Measured properties

- SrGd2Al2O7 (I4/mmm, 24 atoms per cell, X-ray diffraction): unit cell volume (measured) 272.3 Å³
- EuTe (Fm-3m, 8 atoms per cell): unit cell volume (measured) 287.2 Å³
- TaBO4 (I41/amd, 24 atoms per cell, diffraction): unit cell volume (measured) 211.8 Å³
- Sb (A7, R-3m, 6 atoms per cell, hexagonal axes): unit cell volume (measured) 180 Å³
- VH4C4O6F (P21/c, Z = 2, 295 K, diffraction): unit cell volume (measured) 324.8 Å³
- KMnF3 (I4/mcm, 20 atoms per cell, 140 K, high-resolution time-of-flight neutron powder diffraction): unit cell volume (measured) 291.6 Å³
- C8H9NO6 (Pc, 48 atoms per cell, 298 K, diffraction): unit cell volume (measured) 454 Å³
- H7C5SN3O2 (P21/c, Z = 4, 291 K, diffraction): unit cell volume (measured) 758.6 Å³
- Fe2SiS4 (Pnma, Z = 4, diffraction): unit cell volume (measured) 519 Å³
- Tm2V2O7 (Fd-3m, 88 atoms per cell, neutron diffraction): unit cell volume (measured) 991.9 Å³
- C7H9O5S (P-1, 44 atoms per cell, 150 K, diffraction): unit cell volume (measured) 455.8 Å³
- Zr3Ge (Ti3P type, P42/n, Z = 8): unit cell volume (measured) 672.8 Å³
- SrY2O4 (Pnma, 28 atoms per cell, diffraction): unit cell volume (measured) 408.2 Å³
- Pu (ε, Im-3m, 2 atoms per cell, 803 K): unit cell volume (measured) 48.23 Å³
- CeCr4Al8 (ThMn12 type, I4/mmm, Z = 2): unit cell volume (measured) 416.9 Å³
- UAl3C3 (P63/mmc, P63/mmc, 14 atoms per cell): unit cell volume (measured) 172.8 Å³